Calculations on monoclinic CaF₄Fe (C2/c, no. 15) with HSE06 yield a calculated Eg^dir of 3.99 eV.

Calculations on monoclinic Ba₇O₁₉W₄ (C2/m, no. 12) with HSE06 yield a calculated Eg^dir of 4.42 eV, a crystallographic density Dx of 7.45 g/cm^3 and a ΔE vs. competing phases of 0 meV/atom.

With GW (G0W0 from r²SCAN), we obtain for rhombohedral BiSb₃Te₆ (R3m, no. 160) a calculated Eg^dir of 0.56 eV, a spectral weight of the quasiparticle peak at the VBM of 0.76 and a spectral weight of the quasiparticle peak at the CBM of 0.77. As measured, BiSb3Te6 (alloy, R-3m) has a band gap of 0.17 eV (FTIR absorption edge).

With r²SCAN+U, we obtain for monoclinic MnO₄Ti (P2₁/c, no. 14) a calculated Eg^dir of 1.37 eV.